HSE gives monoclinic Pb2Ti3O8 (space group C2/m, no. 12) a computed minimum direct band gap of 3.10 eV.
HSE predicts that triclinic TlBaLaSc2Se2S4 (space group P-1, no. 2) has a computed minimum direct band gap of 2.24 eV.
HSE gives orthorhombic Al2Te2Se (space group Imm2, no. 44) a computed minimum direct band gap of 2.70 eV, a computed band-gap energy (incl. SOC) of 2.58 eV and a computed smallest same-k valence-to-conduction gap with SOC of 2.70 eV.
HSEsol predicts that alpha-germanium monotelluride (space group R3m, no. 160) has a computed minimum direct band gap of 0.89 eV, a crystal density of 6.27 g cm⁻³ and an energy relative to competing phases of 18 meV per atom. When it is measured, the density is 6.14 g/cm³.
HSE gives orthorhombic HfSnTe3 (space group Pnma, no. 62) a computed minimum direct band gap of 0.74 eV.
r²SCAN+rVV10 gives monoclinic Tl2Pu2TeSe6 (space group C2/m, no. 12) a computed minimum direct band gap of 0.51 eV and a computed band-gap energy (incl. SOC) of 0.21 eV.
HSE predicts that orthorhombic K2PdTe (space group Cmcm, no. 63) has a computed minimum direct band gap of 1.69 eV, a computed band-gap energy (incl. SOC) of 1.57 eV, a crystal density of 4.05 g cm⁻³ and an energy relative to competing phases of 3 meV per atom.
HSE predicts that rhombohedral copper scandium oxide has a computed minimum direct band gap of 3.64 eV. Measurements on it find an optical gap of 3.88 eV (3-layer polytype, powder, UV-vis absorption spectra).
r²SCANh predicts that MnTiO4 (space group Cmmm) has a computed minimum direct band gap of 1.59 eV, a crystal density of 4.75 g cm⁻³ and an energy relative to competing phases of 19 meV per atom.
HSE gives cubic NaLiMgSn (space group F-43m, no. 216) a computed minimum direct band gap of 1.33 eV and a computed band-gap energy (incl. SOC) of 0.00 eV.
r²SCAN+rVV10 gives orthorhombic Sr3GeCl2 (space group Immm, no. 71) a computed minimum direct band gap of 0.22 eV.
HSE gives beta-tantalum oxynitride (space group P21/c, no. 14) a computed minimum direct band gap of 3.37 eV. When it is measured, the smallest direct gap is 2.67 eV (powder, optical).
HSE predicts that monoclinic TlMgMnCl5 (space group C2/c, no. 15) has a computed minimum direct band gap of 5.27 eV and a computed band-gap energy (incl. SOC) of 4.97 eV.
HSE predicts that C8H8Cl4N4Pt (space group Cmce) has a computed minimum direct band gap of 3.49 eV, a computed band-gap energy (incl. SOC) of 3.46 eV and a computed smallest same-k valence-to-conduction gap with SOC of 3.48 eV.
r²SCAN+rVV10 gives monoclinic ZrSe2S (space group P21/m, no. 11) a computed minimum direct band gap of 0.99 eV.
HSE gives Sr3SeS2 (space group P-3m1) a computed minimum direct band gap of 3.74 eV and a computed band-gap energy (incl. SOC) of 3.10 eV.